formula  symmetry  case  functional  remark  result  experiment
monoclinic Li$_2$In$_2$SiS$_6$  Cc  -  r2SCAN meta-GGA  signs depend on the cell's orientation  electronic part of the linear electro-optic coefficient r$_{11}$ -1.08 pm/V; electronic part of the linear electro-optic coefficient r$_{53}$ 0.77 pm/V; electronic part of the linear electro-optic coefficient r$_{31}$ 0.71 pm/V; electronic part of the linear electro-optic coefficient r$_{33}$ 1.20 pm/V; electronic part of the linear electro-optic coefficient r$_{51}$ -0.42 pm/V; electronic part of the linear electro-optic coefficient r$_{42}$ -0.40 pm/V  -
orthorhombic barium zinc oxysulfide  Cmcm  -  r2SCAN meta-GGA  -  theoretical energy band gap 2.66 eV  band gap 3.9 eV (powder, diffuse reflectance)
rhombohedral LaIr$_3$Si$_7$(11$\bar{2}$3) surface  R$\bar{3}$c  top layer Si, then La, from the bulk band edges  r2SCAN meta-GGA  -  surface electron affinity (EA) 3.03 eV  -
monoclinic Pb$_2$OsO$_5$(OH)  Cm  -  HSE06 hybrid DFT  -  largest absolute integrated magnetization in any Os atomic sphere 0.33 μB  -
rhombohedral Hf$_3$CrCo$_8$  R3m  -  r2SCAN meta-GGA  -  ΔE$_f$ -0.20 eV atom⁻¹  -
tetragonal KBaPuO$_4$  I4mm  -  r2SCAN meta-GGA  -  E above hull 0.0 meV/atom; E$_{coh}$ 5.36 eV atom⁻¹; density 6.37 g cm⁻³; ΔE$_f$ with SOC -2.911 eV atom⁻¹  -
tetragonal LaCoRhAs$_2$  P4/nmm  -  r2SCAN meta-GGA  -  Rh 4d PDOS per atom integrated over occupied states 8.3; band center ε_4d − E$_F$ of occupied Rh states -2.97 eV; As 4s PDOS per atom integrated over occupied states 1.5; band center ε_4s − E$_F$ of occupied As states -11.75 eV; As 4p PDOS per atom integrated over occupied states 3.5; band center ε_4p − E$_F$ of occupied As states -4.11 eV  -
monoclinic K$_2$NaBP$_2$  C2/m  -  r²SCAN+rVV10 and r²SCAN  -  frequency of the most intense IR-active phonon 1148 cm⁻¹; absolute infrared intensity of the most intense band 936 km/mol; combined IR intensity of all vibrational modes 2529 km/mol; highest infrared-active longitudinal optical mode frequency 1177 cm⁻¹  -
rhombohedral YIn(BO$_3$)$_2$  R$\bar{3}$  -  r2SCAN meta-GGA  -  density 4.77 g cm⁻³; energy relative to competing phases 15 meV/atom; E$_{coh}$ 6.41 eV atom⁻¹  -
Zn4Se3Te  Pmm2  +5.4% shear strain between [100] and [001]  DFT-LDA  without LO-TO splitting  highest Γ-point phonon frequency 253 cm⁻¹  -
rutile stannic oxide  -  Sb-vacancy pair (Sb$_\text{Sn}$–V$_\text{Sn}$)  PBE0  Sb_Sn–v_Sn can rearrange into a lower defect  triple acceptor level (-2/-3) above E$_v$ 2.63 eV  -
rhombohedral ordered Cd$_{0.8}$Zn$_{0.2}$S  R3m  -  r²SCAN+rVV10  -  ΔE$_f$ -0.80 eV atom⁻¹  -